Within DFT (r2SCAN), FeRh$_4$Zn$_2$Si [P4/mmm] is found to have a shear modulus of 101 GPa, a Young's modulus of 262 GPa, a Poisson ratio of 0.30, a density of 9.99 g/cm³, a hydrostatic bulk modulus of 221 GPa and a universal anisotropy index of 0.06. HfTi$_2$InN [P4/mmm] was studied in DFT (r2SCAN), where its states at the Fermi level per eV per atom of its element (Hf 5d) equals 0.49, its states at the Fermi level per eV per atom of its element (Ti 3d) equals 0.83, its states at the Fermi level per eV per atom of its element (In 5s) equals 0.004, its states at the Fermi level per eV per atom of its element (In 5p) equals 0.083 and its states at the Fermi level per eV per atom of its element (N 2p) equals 0.063. Within r2SCAN+rVV10, Y$_2$Se$_3$ [Fddd] (600 K) is found to have a lattice thermal conductivity (a) of 1.9 W/(m K), a lattice thermal conductivity (b) of 1.8 W/(m K) and a lattice thermal conductivity (c) of 1.8 W/(m K). C10H11NO4S [P-1] was studied in r2SCAN+rVV10, where its energy of formation equals -0.23 eV/atom. KLi$_2$LaI$_6$ [R3] was studied in r2SCAN+rVV10, where its energy of formation equals -1.55 eV/atom. A substitutional P impurity at the Te site paired with a Te-site vacancy in zincblende ZnTe was studied in hybrid DFT (HSE06) (remark: the host may rearrange around P_Te–v_Te(-1); P_Te–v_Te can rearrange into a lower defect), where its net spin moment (charge -1) equals 0 μB. FeCoB$_2$ [Pmmn] was studied in DFT (r2SCAN), where its net moment equals 0.54 μB/atom. Within r2SCAN+rVV10, orthorhombic Ba2MnInS5 [No. 36] (remark: has imaginary modes; without LO-TO splitting) is found to have a top optical phonon of 360 cm-1. SrFeCr$_2$O$_8$ [C2/m] was studied in r2SCAN+U, where its energy above hull equals 74 meV/atom and its density equals 3.56 g/cm³. K$_2$TlPu$_3$O$_{12}$ [R$\bar{3}$m] was studied in r2SCAN+U, where its nearest neighbours (Pu–O) equals 1.79 Å, its nearest neighbours (K–O) equals 2.79 Å and its nearest neighbours (Tl–O) equals 3.01 Å. Cu$_3$RuS$_4$ [I$\bar{4}$2m] was studied in DFT (r2SCAN), where its states at the Fermi level equals 0.38 per eV per atom. an AuCu contact to 6H-SiC (0001) was studied in r2SCAN with HSE06 band edges (remark: this method failed its lab check), where its electron barrier equals 1.31 eV and its hole barrier equals 1.59 eV. Y$_4$Ni$_3$Ag [Pmm2] was studied in DFT (r2SCAN), where its shear modulus equals 22.8 GPa, its Young's modulus equals 62.4 GPa, its Poisson ratio equals 0.37, its density equals 6.28 g/cm³, its hydrostatic bulk modulus equals 77.3 GPa and its universal anisotropy index equals 0.55. Within GW (G₀W₀@HSE06), chalcopyrite CuBS$_2$ ((110) biaxial strain, ε = +2%) is found to have a theoretical smallest direct gap of 2.887 eV. As measured, CuBS2 (I-42d) has an optical gap of 3.61 eV (at an unstated temperature, by diffuse reflectance, on a powder). Within r2SCAN+rVV10, Ge$_3$N$_4$ (10$\bar{1}$0) (P31c) on a CoAl$_2$O$_4$ (110) (Fd$\bar{3}$m) substrate is found to have a work of separation of 2.41 J/m², a shortest distance across of 1.74 Å and an interface dipole of 0.200 eV. Within r2SCAN+rVV10 shifted to the HSE06 gap, Na$_2$SrNpCl$_8$ [P2/m] is found to have a refractive index at long wavelengths of 1.70, an electronic permittivity of 2.90, a refractive index at 589 nm of 1.74, a birefringence at long wavelengths of 0.038, a birefringence at 589 nm of 0.040 and a Abbe number of 25.